Computed values

hexagonal AuInO2 (space group No. 194) was studied in the RPA on the volume (on r2SCAN's orbitals), where its equilibrium volume V0 within the random phase approximation (RPA) equals 14.73 Å³/atom.
Within the RPA on the volume (on r2SCAN's orbitals), brucite (magnesium dihydroxide) is found to have an equilibrium volume V0 within the random phase approximation (RPA) of 8.08 Å³/atom. In the lab, it shows a volume of 8.20 Å³/atom (diffraction).
Na5LiB6O12 (space group C2) was studied in the RPA on the volume (on PBEsol's orbitals), where its equilibrium volume V0 within the random phase approximation (RPA) equals 10.59 Å³/atom.